Calculated properties

We ran r2SCAN with spin–orbit coupling on electrons in TlSn2Br5 [I4/mcm] and found that its highest power factor over relaxation time (300 K) is 7.5 ×10¹⁰ W/(m K² s), its highest power factor over relaxation time (600 K) is 16 ×10¹⁰ W/(m K² s) and its highest power factor over relaxation time (900 K) is 28 ×10¹⁰ W/(m K² s).
We ran r2SCAN on the neutral point defect V_Co in cubic CoFeRh4S8 [F-43m] (μ_Co at the Co-rich limit) and found that its formation energy is 1.24 eV.
We ran r2SCAN on tetragonal Au8Al [I4/mmm] and found that its resistivity times mean free path along worst axis is 11.1 ×10⁻¹⁶ Ω m².
When hexagonal Sc4ZnSnN2 [P-6m2] is calculated with r2SCAN, the interband ε2 (3 eV) is 9.3 and the interband ε2 (5 eV) is 8.5.
When orthorhombic CoAl4 [Cmmm] is calculated with r2SCAN, the volume is 14.9 Å³/atom.
When tetragonal Mg(ClO2)2·6H2O [P42/nmc] is calculated with r2SCAN+rVV10, the formation energy is -0.99 eV/atom.
We ran r2SCAN with spin–orbit coupling on valence-band holes in monoclinic PdSeO4 (palladium selenate) [C2/c] (remark: The undoped crystal's own electrons and holes change the coefficient by 10 μV/K or more up to 10¹⁸ per cm³ at 900 K, and the second set's often at heavier doping and lower temperature too. Those values hang on the gap, and on giving electrons and holes the same relaxation time. r2SCAN usually makes a gap too narrow. HSE06 gives these bands a gap of 3.26 eV; The holes are so heavy that they may hop rather than move in bands, which the calculation assumes) and found that its Seebeck coefficient at 900 K (doping 1e+18 per cm³) is 811 μV/K, its Seebeck coefficient at 900 K (doping 1e+19 per cm³) is 640 μV/K, its Seebeck coefficient at 900 K (doping 1e+20 per cm³) is 442 μV/K and its Seebeck coefficient at 900 K (doping 1e+21 per cm³) is 242 μV/K.
We ran r2SCAN on rhombohedral NbV2C2 [R-3m] and found that its nearest neighbours (V–C) is 2.01 Å and its nearest neighbours (Nb–C) is 2.23 Å.
We ran HSE06 on hexagonal RbGaSn [P63/mmc] and found that its calculated least direct gap is 0.42 eV, its calculated band gap with spin-orbit coupling is 0.25 eV and its calculated least direct gap with spin-orbit coupling is 0.25 eV.
When monoclinic C2H5N4Cl [P21] is calculated with r2SCAN+rVV10, the field gradient Vzz (Cl) is 1.87 ×10²¹ V/m², the field gradient's asymmetry (Cl) is 0.20, the quadrupole coupling size (Cl) is 3.70 MHz and the highest NQR line (Cl) is 1.86 MHz.
We ran r2SCAN+rVV10 on tetragonal RbLiMnTe2 [I-4m2] and found that its sizes of spin moments (with spin-orbit coupling, Mn) is 4.30 μB.
We ran PET-MAD-S 1.6 (machine-learned potential) on ZrAu5Sb [P4/mmm] and found that its lowest optical phonon at the zone centre (negative if imaginary) is 47.53 cm⁻¹.
We ran r2SCAN+U on a neutral Mg vacancy in MgMnO3 [R-3] (Mg-rich) and found that its formation energy is 8.88 eV.
We ran r2SCAN+rVV10 on Mg2GeSe4 [I-42m] and found that its isochoric specific heat at 298 K is 0.370 J/(g K).
When tetragonal Co2AuSn [P4/mmm] (-1% (100) biaxial strain) is calculated with PET-OMat-S (machine-learned potential), the energy relative to the unstrained cell is 2.228 meV/atom and the mean in-plane stress, positive in tension is -2.513 GPa.
When tetragonal HgZnS2 [I-42d] is calculated with r2SCANh, the calculated least direct gap is 1.58 eV, the calculated band gap with spin-orbit coupling is 1.57 eV, the density is 6.11 g/cm³ and the energy above competing phases is 19 meV/atom.
When tetragonal BaAu2Bi2 [I4/mmm] is calculated with r2SCAN+rVV10, the wavelength (dip in reflectance) is 520 nm and the reflectance (dip in reflectance) is 40 %.
We ran r2SCAN+rVV10 on orthorhombic SrCa3Se4 [Cmmm] and found that its mean electron effective mass is 0.41 m_e.
We ran r2SCAN+rVV10 on BaYAgS3 [C2/m] and found that its volume is 24.4 Å³/atom.
When V8Cr2Mn [C2/m] is calculated with r2SCAN, the electrons per atom (filled shells, V 3d) is 4.0, the band centre from the Fermi level (filled shells, V 3d) is -1.53 eV, the electrons per atom (filled shells, Cr 3d) is 5.2, the band centre from the Fermi level (filled shells, Cr 3d) is -1.69 eV, the electrons per atom (filled shells, Mn 3d) is 6.0 and the band centre from the Fermi level (filled shells, Mn 3d) is -1.73 eV.
We ran PBEsol on cubic Pt3Ga [Pm-3m] (with the lattice vectors of Pt3Pb) and found that its density of states within about 0.2 eV of the Fermi level is 0.797 states/eV per atom and its mean Fermi velocity is 3.088 10⁵ m/s.
When cubic Cr3B7O13I [F-43c] is calculated with r2SCAN+U, the shear modulus is 109 GPa, the Young's modulus is 268 GPa, the Poisson ratio is 0.23, the density is 4.15 g/cm³, the hydrostatic bulk modulus is 166 GPa and the universal anisotropy index is 0.15. Experiment gives it a density of 4.13 g/cm³ (cubic boracite, from X-ray cell, X-ray diffraction).
We ran r2SCAN+rVV10 on tetragonal Ca4Bi2O [I4/mmm] and found that its volume is 26.1 Å³/atom.
We ran r2SCAN on tetragonal Sc4TiNi5 [P4/mmm] and found that its formation energy is -0.44 eV/atom.
When rhombohedral Ta5C3As2 [R-3m] is calculated with r2SCAN, the density of states within about 0.2 eV of the Fermi level is 0.376 states/eV per atom.
When the neutral point defect V_Sr in tetragonal Sr3Sc2O6 [I4/mmm] (4e (0, 0, 0.18), Sr-rich environment) is calculated with r2SCAN, the formation energy is 7.45 eV.
We ran HSE06 on orthorhombic praseodymium chromite (remark: 4f levels left out) and found that its calculated band gap is 4.40 eV. Experiment gives PrCrO3 (Pnma) a band gap of 3.2 eV (powder, diffuse reflectance).
We ran PBEsol+DMFT on Ru3Co2Ag5 [R-3m] and found that its largest lasting moment of a d shell in the paramagnet is 1.638 μB and its largest instantaneous moment of a d shell is 1.881 μB.
When the (130) facet of orthorhombic LiAlSi [Cmmm] is calculated with r2SCAN (remark: perhaps lowered by a distortion), the surface energy is 0.13 J/m2.
When orthorhombic KBa2BiO5 [Immm] is calculated with PBEsol (remark: doubtful), the hole mass (harmonic mean over directions) is 1.766 m_e.
When CrCl3·6H2O [C2/c] is calculated with r2SCAN+U+rVV10, the net magnetic moment is 0.14 μB/atom.
When the point defect O_i in trigonal CsScMo2O8 (cesium scandium molybdate) [P-3m1] is calculated with r2SCAN with HSE06 band edges, the transition level above valence band (+2/+1) is 0.50 eV, the transition level below conduction band (+2/+1) is 4.71 eV, the transition level above valence band (+1/0) is 1.55 eV, the transition level below conduction band (+1/0) is 3.65 eV, the transition level above valence band (0/-1) is 3.34 eV and the transition level below conduction band (0/-1) is 1.87 eV.